Calculated properties

Calculations on Sr2LaAlO5 [No. 57] with an estimate of Ce³⁺'s light (r²SCAN+U ΔSCF and a learned potential's force constants) yield an estimated Stokes shift of the Ce³⁺ emission of 0.31 eV and an estimated PL linewidth of each Ce(III) doublet component at T = 300 K of 227 meV.